First-principles data

Formula & Symmetry & System & Theory & Remark & V/N [Å³/atom] & experiment \\
\hline
NiAs-type NbS & - & -3% isotropic strain within the (10$\bar{1}$0) plane & DFT (LDA) & - & 15 & unstrained NbS (P63/mmc): volume = 15.42 Å³/atom (diffraction) \\
Ti$_{3}$Cu$_{4}$ & I4/mmm & -1% isotropic strain within the (001) plane & hybrid DFT (HSE06) & - & 14 & unstrained Ti3Cu4 (I4/mmm): volume = 13.86 Å³/atom (diffraction) \\
Al$_{2}$CTe & P$\bar{4}$m2 & - & DFT-PBEsol & - & 19 & - \\
KLuRuH$_{6}$ & F$\bar{4}$3m & - & vdW-DF2 & - & 11 & - \\
PbSnO$_{3}$ & C2/m & - & rev-vdW-DF2 & - & 16 & PbSnO3 (Fd-3m): volume = 15.39 Å³/atom (diffraction) \\
MgZnO$_{2}$ & P4/mmm & periodic 1/1 multilayer & PBEsol+U & - & 10 & - \\
Zr2TaNi4Si4 & Imm2 & - & DFT-PBEsol & - & 14 & - \\
CdAt$_{2}$ & R$\bar{3}$m & under 0.5 GPa pressure & r2SCAN+D3(BJ) & - & 38 & - \\
L21 Ru$_{2}$NbAl & - & - & r2SCAN+rVV10 & - & 14 & volume = 14.43 Å³/atom (diffraction) \\
TiSe2 & R-3m & - & r2SCAN+rVV10 & - & 23 & TiSe2 (P-3m1): volume = 21.60 Å³/atom (diffraction) \\
Ba$_{5}$Si & P4/mmm & - & DFT (r2SCAN) & - & 53 & - \\
Y$_{2}$Rh$_{5}$SnB$_{2}$ & P4/mbm & - & DFT (r2SCAN) & - & 15 & - \\
CsMnIn$_{2}$Cl$_{5}$ & I4/mcm & - & r2SCAN+U+rVV10 & - & 29 & - \\
cubic CaZrF$_{6}$ & Fm$\bar{3}$m & - & DFT (r2SCAN) & - & 19 & - \\
V$_{6}$PdSb & Pm$\bar{3}$ & - & DFT (r2SCAN) & - & 15 & - \\
Nb$_{2}$Ru$_{3}$ & I4/mmm & - & PET-OMat-S (machine-learned potential) & - & 16 & - \\
Sc$_{4}$O$_{4}$I$_{3}$Br & Cm & - & HSE06+D3(BJ) & - & 21 & - \\
Lu$_{5}$Si$_{3}$ & P6$_{3}$/mcm & - & DFT (r2SCAN) & - & 22 & volume = 22.35 Å³/atom (diffraction) \\
HfIrSi & Pnma & - & hybrid DFT (HSE06) & - & 16 & - \\
Mg$_{4}$ZnCd$_{3}$Hg$_{4}$ & P$\bar{4}$3m & - & HSEsol & - & 23 & - \\
ScHfTi$_{2}$As$_{2}$ & I4mm & - & DFT (r2SCAN) & - & 18 & - \\
alpha-LiAlO$_{2}$ & R$\bar{3}$m & - & DFT (r2SCAN) & - & 8 & LiAlO2 (P41212): volume = 10.43 Å³/atom (345 K, diffraction) \\
AlVPd₂ & P4/mmm & - & hybrid DFT (HSE06) & - & 14 & - \\
PbBi2Te2S2 & R-3m & - & r2SCAN+rVV10 & - & 30 & - \\
TiS$_{3}$ & Cmcm & +0.75% isotropic strain within the (010) plane & PET-MAD-S 1.6+D3(BJ) (machine-learned potential) & - & 19 & unstrained TiS3 (P21/m): volume = 18.12 Å³/atom (293 K, diffraction) \\
Lu$_{3}$PtAl$_{3}$Si$_{2}$ & P$\bar{6}$2m & - & DFT (r2SCAN) & - & 18 & - \\
Cu$_{2}$SnSe$_{2}$S & Cmc2$_{1}$ & - & DFT (r2SCAN) & - & 22 & - \\
Sr$_{2}$Mg$_{3}$AgAs$_{4}$ & P3m1 & - & DFT (r2SCAN) & - & 25 & - \\
CoPd$_{2}$NiSi$_{4}$ & Pm & - & DFT (LDA) & - & 13 & - \\
WMoSe4 & R3m & - & GFN1-xTB (tight binding) & doubtful: it relaxed to a cell whose proportions differ from the given one's by over 8% & 19 & - \\
Ti$_{2}$NiSi$_{2}$ & C2/m & - & DFT (r2SCAN) & - & 14 & - \\
Nb$_{5}$Cu & Cmmm & - & r2SCAN+rVV10 & - & 17 & - \\